Simulation summary

According to r2SCAN+U, BaFe4InO7 (space group P21, No. 4) has a VB effective density of states at 300 K of 1.6e+21 cm^-3, an energy separation to the next valence band of the same spin of 0.00 eV and an energy distance to the opposite-spin VBM of 0.02 eV.
At the MACE-MPA-0 (machine-learned potential) level, vanadium(IV) oxide (VO2) (space group C2/m, No. 12) (on the lattice of MnO2) shows a bulk modulus K of 173 GPa. Measurements on VO2 (monoclinic M1, P21/c) find a bulk modulus of 213 GPa (300 K, high-pressure powder XRD).
At the r²SCAN level, silver(I) dicyanamide (AgC2N3) (space group Pnma, No. 62) shows a lowest optical phonon frequency at Γ (imaginary shown as negative) of -43.19 1/cm, a mean high-frequency relative permittivity of 3.432 and a directionally averaged long-wavelength refractive index of 1.853.
According to r²SCAN, CrHfN2 (space group R-3m) has a volume-normalised absorption cross-section of a small spherical particle in water over 400–700 nm of 17 μm²/μm³ and a volume-normalised absorption cross-section of a small spherical particle in water over 700–1350 nm of 19 μm²/μm³.